DFT results

compound  space group  case  method  remark  result  measured
amorphous Sb₃₃Te₃₁S₃₆ (at.%)  -  -  r2SCAN+rVV10  a learned potential made the glass; this method failed its lab check; its conductivities tend to be low  κAF(600 K) 0.167 W/m-K  -
cubic CsNiPO₄·6H₂O  F4̄3m  -  GW (G₀W₀@r2SCAN)  -  calculated Eg^dir 7.07 eV; calculated band gap with SOC 7.00 eV; energy separation between the spin-up and spin-down valence band maxima 0.46 eV; absolute energy difference between the majority- and minority-spin CBMs 0.04 eV; quasiparticle weight at the valence band maximum 0.75; QP weight at the CBM 0.88  -
Ca3(PO4)2  R-3m  Cl on O's site, site 18h at 0.16 0.84 0.57, in the growth that favours it most  r2SCAN with HSE06 band edges  -  E_form (EF at midgap) 3.92 eV  -
cubic Ti₃IrN  Pm3̄m  -  r2SCAN meta-GGA  -  unscreened intraband plasma energy 4.38 eV; lowest plasmon frequency 12.42 eV; percentage of solar radiation absorbed by an opaque slab 45 %; T_lum (film thickness 10 nm) 24 %; average imaginary part of the interband relative permittivity (800–2500 nm) 28  -
rhombohedral BaCa₂Zn₄ON₄  R3̄m  -  r2SCAN meta-GGA  -  average volume per atom 13 A^3/atom  -
Ba2MgIn4Sn3  P-4m2  119Sn Mössbauer spectrum  r2SCAN meta-GGA  -  site-averaged isomer shift δIS (CaSnO₃ or SnO₂ reference) 2.14 mm/s  -
monoclinic CaAl₂TeO₆  C2/c  -  r2SCAN meta-GGA  -  bulk modulus 55.0 GPa  -
cubic MgFeIr₂  Fm3̄m  -  r2SCAN meta-GGA  -  average volume per atom 14 A^3/atom  -
tetragonal TiCrIr₆  P4/mmm  -  DFT (PBEsol)  -  total magnetic moment per atom 0.1 μB/atom  -
cubic Ba₄Au  Pm3̄m  -  r2SCAN meta-GGA  -  absorption cross section per particle volume (C_abs/V) for a small sphere immersed in water, 400 to 700 nm 63 μm²/μm³; absorption cross section per particle volume (C_abs/V) for a small sphere immersed in water, 700 to 1350 nm 7.7 μm²/μm³  -
orthorhombic Sc₂HfIr₃Ge₃  Amm2  -  r2SCAN meta-GGA  -  average volume per atom 16 A^3/atom  -
trigonal CsSb(PO₄)₂  P3̄  H interstitial defect (Hᵢ), growth conditions giving the lowest defect formation energy  r2SCAN with HSE06 band edges  -  defect formation energy at the valence band maximum (q = +1) -2.09 eV; defect formation energy at the valence band maximum (q = 0) 1.65 eV  -
orthorhombic Hf₅Rh₂In₄  Pbam  -  r2SCAN meta-GGA  -  total magnetic moment per atom 0.0 μB/atom  -
antiperovskite Sr₃BiN  -  -  GW (G₀W₀@r2SCAN)  -  calculated Eg^dir 1.09 eV; quasiparticle weight at the valence band maximum 0.73; QP weight at the CBM 0.78; calculated band gap with SOC 0.88 eV; calculated lowest direct bandgap including spin-orbit interaction 0.88 eV  band gap = 0.89 eV (powder, diffuse reflectance)
rhombohedral La₂Fe₃Co  R3̄m  -  r2SCAN meta-GGA  -  R at λ = 450 nm 53 %; R at λ = 550 nm 57 %; R at λ = 633 nm 59 %; R at λ = 650 nm 59 %  -
tetragonal U₂Fe₂Sn  P4/mbm  -  DFT (PBEsol)  -  crystallographic density Dx 13.76 g/cm³; mean nearest-neighbour distance 2.656 Å; lattice parameter a 7.173 Å; unit cell dimension c 3.314 Å; mean distance between the iron site and the 9 closest atoms 2.718 Å  a = 7.296, c = 3.446 Å (diffraction)